Task: estimate the HSE06 result for NH4V(HPO3)2 in Cmc21.
Answer: electronic permittivity 2.78, refractive index 1.67, birefringence 0.140, reflectance below the gap 0.063 and electronic polarisability 13.6 Å³ per formula unit

Experimentally, V2O5 (layered V2O5 (PDF 41-1426), Pmmn) has a highest zone-centre phonon of 996 cm⁻¹ (powder, operando Raman spectroscopy).
Task: estimate the r²SCAN result for gamma′-V2O5 in Pnma (remark: without LO-TO splitting).
Answer: highest zone-center phonon frequency 1084 cm⁻¹

Task: estimate the r²SCAN result for a (3 2 1) slab of Ta2Si in I4/mcm.
Answer: surface energy 2.9 J/m²

Task: estimate the r²SCAN result for LaAgGaAl2 in Imm2.
Answer: field gradient Vzz (La) 4.68 ×10²¹ V/m², field gradient's asymmetry (La) 0.00, quadrupole coupling size (La) 23.3 MHz, highest NQR line (La) 5.00 MHz, field gradient Vzz (Ag) -5.66 ×10²¹ V/m² and field gradient's asymmetry (Ag) 0.34

Q: What does r²SCAN give for K3NbO(HF2)F5 in C2/c?
A: The formation energy is -3.0 eV per atom.

Q: What does r2SCAN+rVV10 give for MgMo2Se7 in P1?
A: The density is 5.52 g/cm³, the energy above competing phases is 49 meV/atom and the cohesive energy is 3.98 eV/atom.

Task: estimate the r²SCAN result for Ba3LaTa2O9 in P-3m1.
Answer: states at the Fermi level 0.26 per eV per atom

Q: What does LDA give for AlSiCN in P3m1?
A: The static dielectric constant is 10.

Q: What does rVV10 give for Pb2ZnI6 in P-31m (lattice fixed to that of Pb2CdI6)?
A: The lowest optical phonon at the zone centre (negative if imaginary) is 12.32 cm⁻¹.

Q: What does r2SCAN+rVV10 give for BaScMgBi2 in I-4m2?
A: The states at Fermi level with spin-orbit coupling is 0.48 per eV per atom.

Q: What does r2SCAN+rVV10 give for Mn2VSe6 in C2/m?
A: The rms displacement at 298 K (Se, a) is 0.110 Å, the rms displacement at 298 K (Se, b) is 0.093 Å and the rms displacement at 298 K (Se, c) is 0.108 Å.

Q: What does r²SCAN give for Sr8Ga7 in P213?
A: The mean Bader basin volume (Sr) is 24.9 Å³ and the mean Bader basin volume (Ga) is 39.9 Å³.

Task: estimate the PBEsol+DMFT result for Co2NiAl in Fm-3m (-1.6% axial strain in the [111] direction).
Answer: theoretical band gap 0.0 eV

Q: What does PBEsol+DMFT at 600 K with a fixed double counting give for Co9Si in R-3m (double counting: fixed, bands: pbesol, kelvin: 600)?
A: The magnetic ions' share of the states at the poorer edge of the gap by DMFT, taken as 0 if there is no gap or a wide band sets it is 0.00 % and the mean lasting moment of the Co atoms by DMFT is 1.02 μB.

Task: estimate the r2SCAN+rVV10 with HSE06 band edges result for chlorine at the oxygen position (Cl_O) in C15H15NO8 in P-1 (2i site, fractional coordinates 0.24, 0.18, 0.46, in equilibrium with the competing phases the host would decompose into).
Answer: formation energy with Fermi level in mid gap 0.77 eV

In experiments on ZnIn2S4 (R3m), the refractive index is 2.5 (single crystal, at 480 nm, interference fringes at 10 micrometre wavelength). In experiments on ZnIn2S4 (layered), the electronic permittivity is 6 (in the basal plane, 300 K, infrared).
Q: What does HSE06 give for cubic ZnIn2S4?
A: The electronic permittivity is 6.24, the refractive index is 2.50, the birefringence is 0.000, the reflectance below the gap is 0.183 and the electronic polarisability is 22.9 Å³ per formula unit.